Calculated properties

According to r2SCAN+U, Fe2Cr3O12 in Pbcn has a calculated minimum direct band gap of 2.28 eV.
According to HSE06, Ba₃Y₂WO₉ in Immm, orthorhombic has a calculated minimum direct band gap of 3.54 eV, a calculated E_g^SOC of 3.48 eV and a calculated smallest same-k valence-to-conduction gap with SOC of 3.49 eV.
According to HSE06, CsCoRhF₆ in Imma, orthorhombic has a calculated minimum direct band gap of 2.68 eV.
According to r2SCAN+rVV10, Zn2SiO4-III in Pnma has a calculated minimum direct band gap of 3.34 eV. In experiments on Zn2SiO4 (willemite, R-3), the band gap is 5.4 eV.
According to HSE06, β-LiGaO₂ has a calculated minimum direct band gap of 5.09 eV. Measurements on it find an optical gap of 5.6 eV (at an unstated temperature, on a sample made by ion exchange).
According to HSE06, C16H26Cl2N2O16 in P-1 has a calculated minimum direct band gap of 3.94 eV and a calculated E_g^SOC of 3.89 eV.
At the HSE06 level, RbNaScF₅ in C2/c, monoclinic shows a calculated minimum direct band gap of 8.77 eV and a calculated E_g^SOC of 8.75 eV.
According to HSE06, Ni₂MnSnO₆ in R3, rhombohedral has a calculated minimum direct band gap of 2.59 eV and a calculated E_g^SOC of 2.37 eV.
At the HSE06 level, K5AgO2S in P4/mmm shows a calculated minimum direct band gap of 3.00 eV.
At the r2SCAN0 level, thio-LISICON Li₄GeS₄ shows a calculated minimum direct band gap of 4.69 eV. Experimentally, it has a band gap of 4.13 eV (orthorhombic).
At the r2SCAN+U+rVV10 level, Rb₃Cd₂CrCl₉ in C2/m, monoclinic shows a calculated minimum direct band gap of 1.04 eV.
According to r2SCANh, Sm2Mn3Sb4S12 in C2/m (remark: 4f levels left out) has a calculated minimum direct band gap of 2.07 eV. As measured, Sm2Mn3Sb4S12 (C2/m) has an optical gap of 1.5 eV.
According to HSE06, KVO₂Cl in P2₁/m, monoclinic has a calculated minimum direct band gap of 3.65 eV.
At the HSE06 level, SrBiO₂(NO₃) in Cm, monoclinic shows a calculated minimum direct band gap of 3.52 eV, a calculated E_g^SOC of 3.27 eV and a calculated smallest same-k valence-to-conduction gap with SOC of 3.51 eV.
At the HSE06 level, (H₃O)AsF₆ in P-1, triclinic shows a calculated minimum direct band gap of 8.00 eV and a calculated E_g^SOC of 7.95 eV.
At the r2SCAN+rVV10 level, RbNaPuCl₆ in P-31c, trigonal shows a calculated minimum direct band gap of 1.26 eV.